Simulation summary

HSE06+D3 run on NiAs-type nickel(II) sulfide (remark: D3 may have made this false) finished: theoretical band gap = 2.10 eV [expt.: band gap = 0.15 eV (hexagonal NiAs-type, low-temperature phase, single crystal, optical reflectivity)]